At the DFT-r2SCAN level, KLaTi2O6 (space group C2/m, No. 12) (+2% strain applied along the [010] axis) shows a unit-cell parameter a of 11.35 angstrom, a unit-cell edge length b of 5.521 angstrom, a cell parameter along the c axis of 5.877 angstrom, a D_calc of 3.592 g/cm^3, a mean nearest-neighbour (NN) spacing of 1.984 angstrom and a minimum first-shell coordination distance d_min of Ti of 1.737 angstrom. At the DFT-r2SCAN level, S_Te in HgZn3Se3Te (space group P3m1, No. 156) (substitution level 1/4) shows a unit-cell parameter a of 4.114 angstrom, a cell parameter along the c axis of 13.71 angstrom, an average distance from the impurity site to the 4 nearest atoms of 2.518 angstrom and a volume change per atom of -2.214 %. According to DFT-r2SCAN, InAlPSb (space group Pmc2_1, No. 26) has a unit-cell parameter a of 4.193 angstrom, a unit-cell edge length b of 7.370 angstrom, a cell parameter along the c axis of 7.028 angstrom, a D_calc of 4.504 g/cm^3 and a mean nearest-neighbour (NN) spacing of 2.525 angstrom. At the DFT-r2SCAN level, half-Heusler TiCoAs (under 16 GPa pressure) shows a unit-cell parameter a of 5.429 angstrom, a D_calc of 7.545 g/cm^3, a mean nearest-neighbour (NN) spacing of 2.351 angstrom, a minimum first-shell coordination distance d_min of Co of 2.351 angstrom, a longest center-to-vertex distance in the Co coordination polyhedron of 2.351 angstrom and a ΔV/V_0 of -7.316 %. At the DFT-r2SCAN level, Ag2SiTe3 (space group Cm, No. 8) shows a unit-cell parameter a of 7.761 angstrom, a unit-cell edge length b of 13.09 angstrom, a cell parameter along the c axis of 4.349 angstrom, a D_calc of 5.683 g/cm^3, a mean nearest-neighbour (NN) spacing of 2.610 angstrom and an avg. distance from Si to its 4 NNs of 2.583 angstrom. According to DFT-r2SCAN, Si2CGe (space group R3m) has a unit-cell parameter a of 3.466 angstrom, a cell parameter along the c axis of 35.12 angstrom, a D_calc of 3.840 g/cm^3 and a mean nearest-neighbour (NN) spacing of 2.053 angstrom. At the DFT-HSE06 level, InAl3Sb2P2 (space group P3m1, No. 156) (+1.5% strain applied along the [1-100] axis) shows a unit-cell parameter a of 4.222 angstrom, a cell parameter along the c axis of 13.73 angstrom, a D_calc of 3.968 g/cm^3, a mean nearest-neighbour (NN) spacing of 2.477 angstrom, a minimum first-shell coordination distance d_min of Al of 2.373 angstrom and a longest center-to-vertex distance in the Al coordination polyhedron of 2.667 angstrom. According to rVV10, C38H40Cl6N6O2S2 (space group P-1, No. 2) (under 1 GPa pressure) has a unit-cell parameter a of 7.981 angstrom, a unit-cell edge length b of 9.500 angstrom, a cell parameter along the c axis of 13.71 angstrom, a D_calc of 1.581 g/cm^3, a mean nearest-neighbour (NN) spacing of 1.204 angstrom and a minimum first-shell coordination distance d_min of Cl of 1.779 angstrom. Measurements on C38H40Cl6N6O2S2 (P-1) find a = 8.365, b = 10.028, c = 14.09 Å (single crystal, 173 K, single-crystal X-ray diffraction, on the paper's own axes). According to DFT-r2SCAN, Au_Pt in PtPd3 (space group P-6m2, No. 187) (25% Au-doped) has a unit-cell parameter a of 2.767 angstrom, a cell parameter along the c axis of 9.144 angstrom, an average distance from the impurity site to the 12 nearest atoms of 2.791 angstrom and a volume change per atom of 0.940 %. According to DFT-r2SCAN, Mg2TiRh4In (space group P4/mmm, No. 123) has a unit-cell parameter a of 4.369 angstrom and a cell parameter along the c axis of 6.294 angstrom. According to DFT-r2SCAN, Rb2OsO2F4 (space group C2/m) has a unit-cell parameter a of 10.11 angstrom, a unit-cell edge length b of 6.115 angstrom, a cell parameter along the c axis of 4.768 angstrom, a D_calc of 5.285 g/cm^3, a mean nearest-neighbour (NN) spacing of 2.115 angstrom and a cell angle beta (conventional cell) of 90.91 degrees. At the DFT-r2SCAN level, PtNi3O6 (space group R3) shows a unit-cell parameter a of 4.992 angstrom, a cell parameter along the c axis of 13.48 angstrom, a D_calc of 7.998 g/cm^3, a mean nearest-neighbour (NN) spacing of 1.929 angstrom, a minimum first-shell coordination distance d_min of O of 1.909 angstrom and a longest center-to-vertex distance in the O coordination polyhedron of 2.150 angstrom. At the DFT-r2SCAN level, SrCaPt8B2 (space group P6/mmm, No. 191) shows a unit-cell parameter a of 5.507 angstrom and a cell parameter along the c axis of 7.517 angstrom. According to DFT-r2SCAN, Al2B3As3Sb2 (space group Imm2, No. 44) has a unit-cell parameter a of 3.706 angstrom, a unit-cell edge length b of 3.758 angstrom, a cell parameter along the c axis of 27.54 angstrom, a D_calc of 4.803 g/cm^3, a mean nearest-neighbour (NN) spacing of 2.247 angstrom and a minimum first-shell coordination distance d_min of Al of 2.411 angstrom. According to DFT-r2SCAN, ordered Zr0.5Ti0.5Co (space group Fm-3m, No. 225) has a unit-cell parameter a of 6.211 angstrom, a D_calc of 7.124 g/cm^3, a mean nearest-neighbour (NN) spacing of 2.689 angstrom, a minimum first-shell coordination distance d_min of Zr of 2.689 angstrom and a longest center-to-vertex distance in the Zr coordination polyhedron of 2.689 angstrom. According to DFT-PBE, Fe7C3 (space group Pnma) has a unit-cell parameter a of 4.514 angstrom, a unit-cell edge length b of 6.849 angstrom and a cell parameter along the c axis of 11.719 angstrom. Experiment gives Fe7C3 (Pnma) a = 4.537, b = 6.892, c = 11.913 Å (diffraction, on the paper's own axes). At the B3LYP level, cadmium thiogallate (CdGa2S4) shows a unit-cell parameter a of 5.706 angstrom and a cell parameter along the c axis of 10.450 angstrom. In the lab, CdGa2S4 (I-4) shows a = 5.577, c = 10.08 Å (defect chalcopyrite, 298 K). At the DFT-r2SCAN level, K2Li2HfSe4 (space group C2/m) shows a unit-cell parameter a of 14.97 angstrom, a unit-cell edge length b of 4.031 angstrom and a cell parameter along the c axis of 7.704 angstrom. At the DFT-r2SCAN level, Cr5B3 (space group I4/mcm) (-1.5% biaxial strain in the (001) plane) shows a unit-cell parameter a of 5.329 angstrom, a cell parameter along the c axis of 9.964 angstrom, a D_calc of 6.864 g/cm^3, a mean nearest-neighbour (NN) spacing of 2.060 angstrom, a minimum first-shell coordination distance d_min of B of 1.782 angstrom and a longest center-to-vertex distance in the B coordination polyhedron of 2.491 angstrom. In the lab, unstrained Cr5B3 (Cr5B3 type, I4/mcm) shows a = 5.46 Å. According to DFT-r2SCAN, Ga3Al3P2Sb4 (space group P3m1, No. 156) has a unit-cell parameter a of 4.178 angstrom, a cell parameter along the c axis of 20.72 angstrom, a D_calc of 4.448 g/cm^3, a mean nearest-neighbour (NN) spacing of 2.514 angstrom, a minimum first-shell coordination distance d_min of Al of 2.385 angstrom and a longest center-to-vertex distance in the Al coordination polyhedron of 2.676 angstrom. According to PBE0, L12 Pd3Sn has a unit-cell parameter a of 3.997 angstrom. In experiments on it, a = 3.97 Å (cubic (fcc)). According to B3LYP, NbS2Cl2 (space group C2/m, No. 12) (remark: it relaxed far from the starting structure) has a unit-cell parameter a of 6.441 angstrom, a unit-cell edge length b of 11.290 angstrom, a cell parameter along the c axis of 10.992 angstrom and a β angle of 106.64 degrees. As measured, it has a = 6.278, b = 11.091, c = 6.693 Å (crystal structure determination, on the paper's own axes). At the r²SCAN+rVV10 level, Pt_Ti in 1T-titanium disulphide (space group P-3m1, No. 164) (substitution level 1/9) shows a unit-cell parameter a of 3.407 angstrom, a cell parameter along the c axis of 5.767 angstrom, an average distance from the impurity site to the 6 nearest atoms of 2.410 angstrom and a volume change per atom of 0.270 %. At the DFT-r2SCAN level, Cd2HgZn2Te5 (space group R3m, No. 160) shows a unit-cell parameter a of 4.509 angstrom, a cell parameter along the c axis of 55.51 angstrom, a D_calc of 6.086 g/cm^3 and a mean nearest-neighbour (NN) spacing of 2.735 angstrom. According to DFT-HSE06, In3AsS3 (space group Cm, No. 8) (+1.5% strain applied along the [001] axis) has a unit-cell parameter a of 13.78 angstrom, a unit-cell edge length b of 4.069 angstrom, a cell parameter along the c axis of 7.274 angstrom, a D_calc of 4.260 g/cm^3, a mean nearest-neighbour (NN) spacing of 2.473 angstrom and a minimum first-shell coordination distance d_min of In of 2.397 angstrom. According to PBE+U, Eu3Pt4Al4 (space group Cmcm, No. 63) has a unit-cell parameter a of 11.00 angstrom, a unit-cell edge length b of 7.868 angstrom and a cell parameter along the c axis of 11.31 angstrom. At the DFT-HSE06 level, diindium trioxide (space group Cmc2_1, No. 36) (-3% (001) biaxial strain) shows a unit-cell parameter a of 10.84 angstrom, a unit-cell edge length b of 6.058 angstrom, a cell parameter along the c axis of 5.707 angstrom, a D_calc of 4.923 g/cm^3, a mean nearest-neighbour (NN) spacing of 1.995 angstrom and a minimum first-shell coordination distance d_min of O of 1.966 angstrom. When unstrained In2O3 (bcc, Ia-3) is measured, the density is 7.18 g/cm³. According to DFT-r2SCAN, Ta5W3 (space group P4/mmm, No. 123) (-2.4% strain applied along the [001] axis) has a unit-cell parameter a of 3.278 angstrom, a cell parameter along the c axis of 12.72 angstrom, a D_calc of 17.70 g/cm^3, a mean nearest-neighbour (NN) spacing of 2.780 angstrom, a minimum first-shell coordination distance d_min of Ta of 2.769 angstrom and a longest center-to-vertex distance in the Ta coordination polyhedron of 3.278 angstrom. At the DFT-r2SCAN level, strontium titanium trioxide (space group P2_1/m, No. 11) (-1.5% strain applied along the [001] axis) shows a unit-cell parameter a of 5.821 angstrom, a unit-cell edge length b of 3.885 angstrom, a cell parameter along the c axis of 7.719 angstrom, a D_calc of 3.759 g/cm^3, a mean nearest-neighbour (NN) spacing of 1.946 angstrom and a minimum first-shell coordination distance d_min of Ti of 1.755 angstrom. When unstrained SrTiO3 (Pm-3m) is measured, the density is 5.1 g/cm³. According to DFT-r2SCAN, orthorhombic BeSiN2 (space group Pna21) (at 5 GPa) has a unit-cell parameter a of 4.939 angstrom, a unit-cell edge length b of 5.701 angstrom, a cell parameter along the c axis of 4.641 angstrom, a D_calc of 3.310 g/cm^3, a mean nearest-neighbour (NN) spacing of 1.732 angstrom and a minimum first-shell coordination distance d_min of Be of 1.746 angstrom. Measurements on BeSiN2 (Pna21) find a = 4.977, b = 5.747, c = 4.674 Å (diffraction, on the paper's own axes). Measurements on BeSiN2 (Pna21) at ambient pressure find a density of 3.24 g/cm³ (298 K, X-ray). At the DFT (LDA) level, alpha-FeP4 (space group P21/c) shows a unit-cell parameter a of 4.542 angstrom, a unit-cell edge length b of 13.471 angstrom, a cell parameter along the c axis of 6.899 angstrom and a β angle of 101.51 degrees. At the HSE06+D3 level, elemental nitrogen (space group C2/m, No. 12) (under 1.5 GPa pressure) (remark: doubtful: the cell may not be fully relaxed) shows a unit-cell parameter a of 5.506 angstrom.